Computed values

At the r²SCAN level, Li2Sc2TiS6 (C2/m) shows a computed minimum direct energy gap of 1.44 eV.
According to HSE06, perovskite KCoF3 (Pm-3m) has a maximum absolute local magnetic moment on Co (atomic-sphere integration) of 2.64 Bohr magnetons. Experiment gives it an ordered moment of 3.33 μB (powder, for Co, neutron diffraction).